DFT results

In experiments on MnB2 (P6/mmm), the ordered moment is 2.6 μB (powder, for Mn, neutron diffraction).
Task: estimate the optB86b-vdW result for AlB2-type MnB₂ (P6/mmm, hexagonal).
Answer: μ_spin(Mn) 2.20 μB

In experiments on MnAs (P63/mmc), the ordered moment is 2.7 μB (powder, for Mn, 293 K, form factor extrapolated to H = 0, neutron diffraction) and the ordered moment is 0.23 μB (NiAs type, for As, induced, antiparallel to Mn moment, neutron diffraction).
Q: What does B3LYP give for α-MnAs?
A: The μ_spin(Mn) is 4.15 μB and the μ_spin(As) is 0.24 μB.

When SrMn2As2 (P-3m1) is measured, the ordered moment is 3.6 μB (trigonal CaAl2Si2-type, for Mn, neutron diffraction).
Q: What does PBE+U give for SrMn₂As₂ (P3̄m1, trigonal)?
A: The μ_spin(Mn) is 4.40 μB.

Experiment gives MnSi (P213) an ordered moment of 0.4 μB (cubic B20, for Mn, helimagnetic ordered state).
Q: What does r2SCAN+D3 give for B20 MnSi (P213)?
A: The μ_spin(Mn) is 2.16 μB.